| Compound | Symmetry | expt. | Method | Result |
|---|---|---|---|---|
| cubic Ba2NpRuO6 | Fm-3m, no. 225 | - | r²SCAN+U | ΔE_hull 0.0 meV atom⁻¹; electronic density of states at the Fermi level N(EF) 0.21 per eV per atom; unrenormalized Sommerfeld coefficient γ0 5.0 mJ/(mol K²); mass per unit volume 7.94 g/cm^3; total DOS at the Fermi energy calculated with SOC 0.21 per eV per atom |
| Ca3Au7Ge4 | Imm2 | - | r2SCAN | ΔE_hull 14 meV atom⁻¹; cohesive energy per atom 3.79 eV/atom; electronic density of states at the Fermi level N(EF) 0.36 per eV per atom; unrenormalized Sommerfeld coefficient γ0 11.8 mJ/(mol K²); mass per unit volume 10.61 g/cm^3; ΔEf with SOC -0.539 eV/atom |
| tetragonal Y9Mg5Pt4 | P4/mmm, no. 123 | - | r2SCAN | ΔE_hull 4 meV atom⁻¹; cohesive energy per atom 4.51 eV/atom; electronic density of states at the Fermi level N(EF) 0.75 per eV per atom; unrenormalized Sommerfeld coefficient γ0 31.9 mJ/(mol K²); mass per unit volume 6.19 g/cm^3; ΔEf with SOC -0.699 eV/atom |
| orthorhombic Ti2NiPd | Pmm2, no. 25 | - | r2SCAN | ΔE_hull 69 meV atom⁻¹; cohesive energy per atom 4.94 eV/atom; electronic density of states at the Fermi level N(EF) 0.93 per eV per atom; unrenormalized Sommerfeld coefficient γ0 8.80 mJ/(mol K²); mass per unit volume 7.49 g/cm^3 |
| tetragonal Ba2Ag4Sb3As | P-4m2, no. 115 | - | r²SCAN+rVV10 | ΔE_hull 23 meV atom⁻¹; cohesive energy per atom 3.42 eV/atom; electronic density of states at the Fermi level N(EF) 0.37 per eV per atom; unrenormalized Sommerfeld coefficient γ0 8.7 mJ/(mol K²); mass per unit volume 7.35 g/cm^3; ΔEf with SOC -0.567 eV/atom |
| tetragonal BaMg2AuSi | I4mm, no. 107 | - | r2SCAN | ΔE_hull 10 meV atom⁻¹; cohesive energy per atom 3.24 eV/atom; electronic density of states at the Fermi level N(EF) 0.39 per eV per atom; unrenormalized Sommerfeld coefficient γ0 4.55 mJ/(mol K²); mass per unit volume 5.57 g/cm^3; ΔEf with SOC -0.544 eV/atom |
| tetragonal MgPdIn | I4mm, no. 107 | - | r2SCAN | ΔE_hull 16 meV atom⁻¹; cohesive energy per atom 3.27 eV/atom; electronic density of states at the Fermi level N(EF) 0.27 per eV per atom; unrenormalized Sommerfeld coefficient γ0 1.92 mJ/(mol K²); mass per unit volume 7.54 g/cm^3 |
| tetragonal Mg2Ir | I4/mmm, no. 139 | - | r2SCAN | ΔE_hull 16 meV atom⁻¹; cohesive energy per atom 3.87 eV/atom; electronic density of states at the Fermi level N(EF) 0.29 per eV per atom; unrenormalized Sommerfeld coefficient γ0 2.01 mJ/(mol K²); mass per unit volume 8.07 g/cm^3; ΔEf with SOC -0.331 eV/atom |
| Ti2Co2PdAl5 | P4/mbm | - | r2SCAN | ΔE_hull 106 meV atom⁻¹; cohesive energy per atom 4.59 eV/atom; electronic density of states at the Fermi level N(EF) 0.32 per eV per atom; unrenormalized Sommerfeld coefficient γ0 7.6 mJ/(mol K²); mass per unit volume 5.31 g/cm^3 |
| LiSn | P2/m | LiSn (ζ): formation enthalpy -70.2 kJ/mol | r2SCAN | ΔE_hull 0.0 meV atom⁻¹; cohesive energy per atom 2.75 eV/atom; electronic density of states at the Fermi level N(EF) 0.26 per eV per atom; unrenormalized Sommerfeld coefficient γ0 1.24 mJ/(mol K²); mass per unit volume 5.07 g/cm^3; ΔEf with SOC -0.328 eV/atom |
| tetragonal Co2Si3 | P-4c2, no. 116 | - | r2SCAN | ΔE_hull 264 meV atom⁻¹; cohesive energy per atom 4.86 eV/atom; electronic density of states at the Fermi level N(EF) 0.50 per eV per atom; unrenormalized Sommerfeld coefficient γ0 5.90 mJ/(mol K²); mass per unit volume 5.63 g/cm^3 |
| orthorhombic La2Ni2Ga | Immm, no. 71 | - | r2SCAN | ΔE_hull 24 meV atom⁻¹; cohesive energy per atom 4.45 eV/atom; electronic density of states at the Fermi level N(EF) 0.70 per eV per atom; unrenormalized Sommerfeld coefficient γ0 8.20 mJ/(mol K²); mass per unit volume 7.54 g/cm^3 |
| orthorhombic SrPdSi2 | Cmcm, no. 63 | - | r2SCAN | ΔE_hull 43 meV atom⁻¹; cohesive energy per atom 4.44 eV/atom; electronic density of states at the Fermi level N(EF) 0.41 per eV per atom; unrenormalized Sommerfeld coefficient γ0 3.88 mJ/(mol K²); mass per unit volume 5.17 g/cm^3 |
| Ca3EuTi4O12 | Pm | - | r2SCAN | ΔE_hull 0.0 meV atom⁻¹; cohesive energy per atom 6.51 eV/atom; electronic density of states at the Fermi level N(EF) 0.14 per eV per atom; unrenormalized Sommerfeld coefficient γ0 6.6 mJ/(mol K²); mass per unit volume 4.81 g/cm^3 |
| tetragonal PdAu3 | I4/mmm, no. 139 | PdAu3 (alloy, Fm-3m): formation enthalpy -32 kJ/mol (298 K, direct reaction calorimetry) | r2SCAN | ΔE_hull 0.0 meV atom⁻¹; cohesive energy per atom 3.68 eV/atom; electronic density of states at the Fermi level N(EF) 0.30 per eV per atom; unrenormalized Sommerfeld coefficient γ0 2.80 mJ/(mol K²); mass per unit volume 17.21 g/cm^3; ΔEf with SOC -0.099 eV/atom |
| rhombohedral La8SiBi3Te4 | R-3m, no. 166 | - | r²SCAN+rVV10 | ΔE_hull 14 meV atom⁻¹; cohesive energy per atom 5.06 eV/atom; electronic density of states at the Fermi level N(EF) 0.44 per eV per atom; unrenormalized Sommerfeld coefficient γ0 16.8 mJ/(mol K²); mass per unit volume 6.86 g/cm^3; ΔEf with SOC -1.537 eV/atom |
| Mg6Ir2Zn | P42/mnm | - | r2SCAN | ΔE_hull 80 meV atom⁻¹; cohesive energy per atom 3.16 eV/atom; electronic density of states at the Fermi level N(EF) 0.28 per eV per atom; unrenormalized Sommerfeld coefficient γ0 5.85 mJ/(mol K²); mass per unit volume 6.53 g/cm^3; ΔEf with SOC -0.256 eV/atom |
| rhombohedral RbLi2Au2Sb2 | R-3m, no. 166 | - | r²SCAN+rVV10 | ΔE_hull 0.0 meV atom⁻¹; cohesive energy per atom 3.03 eV/atom; electronic density of states at the Fermi level N(EF) 0.16 per eV per atom; unrenormalized Sommerfeld coefficient γ0 2.66 mJ/(mol K²); mass per unit volume 7.10 g/cm^3; ΔEf with SOC -0.565 eV/atom |
| orthorhombic Sr3In3Sn8 | Immm, no. 71 | - | r2SCAN | ΔE_hull 118 meV atom⁻¹; cohesive energy per atom 3.05 eV/atom; electronic density of states at the Fermi level N(EF) 0.46 per eV per atom; unrenormalized Sommerfeld coefficient γ0 15.3 mJ/(mol K²); mass per unit volume 6.12 g/cm^3; ΔEf with SOC -0.289 eV/atom |
| rhombohedral InSnSbS | R3m, no. 160 | - | r²SCAN+rVV10 | ΔE_hull 116 meV atom⁻¹; cohesive energy per atom 3.25 eV/atom; electronic density of states at the Fermi level N(EF) 0.007 per eV per atom; unrenormalized Sommerfeld coefficient γ0 0.068 mJ/(mol K²); mass per unit volume 5.33 g/cm^3; ΔEf with SOC -0.252 eV/atom |
| tetragonal Pt5AgAs | P4/mmm, no. 123 | - | r2SCAN | ΔE_hull 46 meV atom⁻¹; cohesive energy per atom 4.99 eV/atom; electronic density of states at the Fermi level N(EF) 0.65 per eV per atom; unrenormalized Sommerfeld coefficient γ0 10.64 mJ/(mol K²); mass per unit volume 16.99 g/cm^3; ΔEf with SOC -0.079 eV/atom |
| monoclinic Y2Pd2Cu3 | C2/m, no. 12 | - | r2SCAN | ΔE_hull 52 meV atom⁻¹; cohesive energy per atom 4.52 eV/atom; electronic density of states at the Fermi level N(EF) 0.49 per eV per atom; unrenormalized Sommerfeld coefficient γ0 8.12 mJ/(mol K²); mass per unit volume 7.88 g/cm^3 |
| tetragonal PdPtZn2 | P4/mmm, no. 123 | - | r2SCAN | ΔE_hull 9 meV atom⁻¹; cohesive energy per atom 3.80 eV/atom; electronic density of states at the Fermi level N(EF) 0.19 per eV per atom; unrenormalized Sommerfeld coefficient γ0 1.80 mJ/(mol K²); mass per unit volume 12.8 g/cm^3; ΔEf with SOC -0.599 eV/atom |
| Co3Ta2Se8 | Pbam | - | r2SCAN | ΔE_hull 49 meV atom⁻¹; cohesive energy per atom 4.45 eV/atom; electronic density of states at the Fermi level N(EF) 0.20 per eV per atom; unrenormalized Sommerfeld coefficient γ0 6.2 mJ/(mol K²); mass per unit volume 6.91 g/cm^3; ΔEf with SOC -0.578 eV/atom |